r2SCAN+rVV10 run on Sr₃Au₂Bi₂ [#12] finished: ΔE_hull = 56 meV/atom, cohesive energy (E_coh) = 3.53 eV per atom, Fermi-level density of states = 0.40 per eV per atom, Sommerfeld parameter γ from the bare DOS at E_F = 6.65 mJ/(mol K²), ρ_calc = 8.21 g/cm3, ΔE_f with SOC = -0.870 eV per atom
PBEsol+DMFT run on dicalcium ruthenate (Ca₂RuO₄) [#139] finished: coefficient of the T-linear term in the electronic heat capacity = 16.030 mJ/(mol K²)
DFT (r2SCAN) run on NbRhIrZn [I-4m2] finished: ΔE_hull = 0.0 meV/atom, cohesive energy (E_coh) = 5.71 eV per atom, Fermi-level density of states = 0.32 per eV per atom, Sommerfeld parameter γ from the bare DOS at E_F = 3.04 mJ/(mol K²), ρ_calc = 12.8 g/cm3, ΔE_f with SOC = -0.588 eV per atom
DFT (r2SCAN) run on Mg₂ScCr₃S₈ [#166] finished: vib. entropy (50 K) = 17 J/(mol K), vib. entropy (100 K) = 78 J/(mol K), vib. entropy (200 K) = 223 J/(mol K), vib. entropy (298 K) = 337 J/(mol K), vib. entropy (600 K) = 564 J/(mol K), vib. entropy (1000 K) = 739 J/(mol K)
DFT (r2SCAN) run on Li₂CoZnH₆ [#164] finished: ΔE_hull = 71 meV/atom, cohesive energy (E_coh) = 2.53 eV per atom, Fermi-level density of states = 0.11 per eV per atom, Sommerfeld parameter γ from the bare DOS at E_F = 2.6 mJ/(mol K²), ρ_calc = 2.84 g/cm3
DFT (r2SCAN) run on CoPd3 [I4/mmm] finished: ΔE_hull = 37 meV/atom, cohesive energy (E_coh) = 4.24 eV per atom, Fermi-level density of states = 0.94 per eV per atom, Sommerfeld parameter γ from the bare DOS at E_F = 8.92 mJ/(mol K²), ρ_calc = 11.01 g/cm3
PBEsol+DMFT run on C49-titanium disilicide (TiSi2), +3% uniaxial strain along [001] finished: coefficient of the T-linear term in the electronic heat capacity = 2.097 mJ/(mol K²); vs expt.: TiSi2 (Fddd): Sommerfeld coefficient 3.36 mJ/(mol K²) (from 1.6 to 22 K, from the heat capacity, on a single crystal)
r2SCAN+U run on Mn₆O₁₁F [#38] finished: ΔE_hull = 30 meV/atom, Fermi-level density of states = 0.11 per eV per atom, Sommerfeld parameter γ from the bare DOS at E_F = 4.9 mJ/(mol K²), ρ_calc = 5.08 g/cm3
r2SCAN+rVV10 run on Rb₃Ce₂ThSe₆ [#12] finished: ΔE_hull = 16 meV/atom, cohesive energy (E_coh) = 4.75 eV per atom, Fermi-level density of states = 0.69 per eV per atom, Sommerfeld parameter γ from the bare DOS at E_F = 19.6 mJ/(mol K²), ρ_calc = 5.28 g/cm3, ΔE_f with SOC = -1.933 eV per atom
DFT (r2SCAN) run on holmium oxyfluoride (HoOF) [#166] finished: vib. entropy (50 K) = 4.5 J/(mol K), vib. entropy (100 K) = 17.4 J/(mol K), vib. entropy (200 K) = 45.0 J/(mol K), vib. entropy (298 K) = 67.8 J/(mol K), vib. entropy (600 K) = 114.9 J/(mol K), vib. entropy (1000 K) = 151.8 J/(mol K)
PBEsol+DMFT run on TaIrRhAl [#119] finished: coefficient of the T-linear term in the electronic heat capacity = 2.524 mJ/(mol K²)
DFT (r2SCAN) run on Sc₂CoAl₄Ge₂ [#139] finished: ΔE_hull = 0.0 meV/atom, cohesive energy (E_coh) = 4.50 eV per atom, Fermi-level density of states = 0.22 per eV per atom, Sommerfeld parameter γ from the bare DOS at E_F = 4.68 mJ/(mol K²), ρ_calc = 4.41 g/cm3
DFT (r2SCAN) run on BaAg9In2 [R-3m] finished: ΔE_hull = 78 meV/atom, cohesive energy (E_coh) = 2.81 eV per atom, Fermi-level density of states = 0.35 per eV per atom, Sommerfeld parameter γ from the bare DOS at E_F = 10.0 mJ/(mol K²), ρ_calc = 8.78 g/cm3
DFT (r2SCAN) run on Zr4TaAl3 [I4/mcm] finished: ΔE_hull = 37 meV/atom, cohesive energy (E_coh) = 5.60 eV per atom, Fermi-level density of states = 0.60 per eV per atom, Sommerfeld parameter γ from the bare DOS at E_F = 11.28 mJ/(mol K²), ρ_calc = 6.53 g/cm3, ΔE_f with SOC = -0.413 eV per atom
r2SCAN+U run on FeGeF₆ [#2] finished: isochoric heat capacity C_V at T = 50 K = 29.6 J/(mol K), isochoric heat capacity C_V at T = 100 K = 73.6 J/(mol K), isochoric heat capacity C_V at T = 200 K = 132.8 J/(mol K), isochoric heat capacity C_V at T = 298 K = 161.6 J/(mol K), isochoric heat capacity C_V at T = 600 K = 188.0 J/(mol K), isochoric heat capacity C_V at T = 1000 K = 195.2 J/(mol K)
DFT (r2SCAN) run on Ta2V3Fe [R-3m] finished: ΔE_hull = 0.0 meV/atom, cohesive energy (E_coh) = 5.91 eV per atom, Fermi-level density of states = 0.79 per eV per atom, Sommerfeld parameter γ from the bare DOS at E_F = 11.22 mJ/(mol K²), ρ_calc = 10.94 g/cm3, ΔE_f with SOC = -0.151 eV per atom
r2SCAN+rVV10 run on Mg2Sn2AsP3 [C2] finished: vib. entropy (50 K) = 27.2 J/(mol K), vib. entropy (100 K) = 76.8 J/(mol K), vib. entropy (200 K) = 168.0 J/(mol K), vib. entropy (298 K) = 235.2 J/(mol K), vib. entropy (600 K) = 366.4 J/(mol K), vib. entropy (1000 K) = 467.2 J/(mol K)
PBEsol+DMFT run on Sc₄RuCo [#97] finished: coefficient of the T-linear term in the electronic heat capacity = 16.182 mJ/(mol K²)
r2SCAN+U run on heterosite iron(III) phosphate (FePO4) finished: vib. entropy (50 K) = 3.6 J/(mol K), vib. entropy (100 K) = 18.6 J/(mol K), vib. entropy (200 K) = 55.8 J/(mol K), vib. entropy (298 K) = 90.0 J/(mol K), vib. entropy (600 K) = 170.4 J/(mol K), vib. entropy (1000 K) = 240.0 J/(mol K); vs expt.: FePO4 (P3121): standard entropy 122.2 J/(mol K) (298.15 K, PPMS calorimetry)
DFT (r2SCAN) run on IrCu7 [Fm-3m] finished: ΔE_hull = 26 meV/atom, cohesive energy (E_coh) = 4.27 eV per atom, Fermi-level density of states = 0.43 per eV per atom, Sommerfeld parameter γ from the bare DOS at E_F = 8.16 mJ/(mol K²), ρ_calc = 11.11 g/cm3, ΔE_f with SOC = 0.025 eV per atom
r2SCAN+rVV10 run on Tb₆Br₇ [#12] finished: ΔE_hull = 58 meV/atom, Fermi-level density of states = 0.29 per eV per atom, Sommerfeld parameter γ from the bare DOS at E_F = 9.0 mJ/(mol K²), ρ_calc = 6.55 g/cm3, total magnetic moment μ_tot excluding 4f electrons = 0.00 μB per formula unit
r2SCAN+U run on RbCoF3 [Pm-3m] finished: isochoric heat capacity C_V at T = 50 K = 25.0 J/(mol K), isochoric heat capacity C_V at T = 100 K = 64.5 J/(mol K), isochoric heat capacity C_V at T = 200 K = 100.5 J/(mol K), isochoric heat capacity C_V at T = 298 K = 112.0 J/(mol K), isochoric heat capacity C_V at T = 600 K = 121.5 J/(mol K), isochoric heat capacity C_V at T = 1000 K = 123.5 J/(mol K)
r2SCAN+U run on Y2Ni2O7 [Fd-3m] finished: vib. entropy (50 K) = 8 J/(mol K), vib. entropy (100 K) = 34 J/(mol K), vib. entropy (200 K) = 108 J/(mol K), vib. entropy (298 K) = 178 J/(mol K), vib. entropy (600 K) = 340 J/(mol K), vib. entropy (1000 K) = 473 J/(mol K)
DFT (r2SCAN) run on ZrNiGe [Pnma] finished: isochoric heat capacity C_V at T = 50 K = 15.3 J/(mol K), isochoric heat capacity C_V at T = 100 K = 43.5 J/(mol K), isochoric heat capacity C_V at T = 200 K = 64.2 J/(mol K), isochoric heat capacity C_V at T = 298 K = 69.6 J/(mol K), isochoric heat capacity C_V at T = 600 K = 73.5 J/(mol K), isochoric heat capacity C_V at T = 1000 K = 74.4 J/(mol K)